Computed values

Compound, Space group, Case, Functional, Magnetic moment [μB per atom], observed
Ba2Fe5Ge4, P-1, -, r²SCAN, 0.0, -
Heusler Co2FeGe, Fm-3m, -, LDA, 1.3, saturation moment per atom 1.385 μB (full-Heusler)
Ti6Fe5Ni, Cmmm, -, r²SCAN, 0.2, -
hexagonal manganese disulphide (MnS2), P6_3mc, +−+− spin arrangement, rev-vdW-DF2, 0.0, -
orthorhombic Ce2MnN3, Immm, -, r²SCAN, 0.0, -
monoclinic CoBr2·4H2O, P2_1/c, -, r2SCAN+U+rVV10, 0.2, -
trigonal Ti2VSSe5, P3m1, cell parameters taken from Hf2VSSe5, sX-LDA, 0.1, -
tetragonal ZnGdPtGe2, I-4m2, cell parameters taken from MgGdPtGe2, r²SCAN, 1.4, -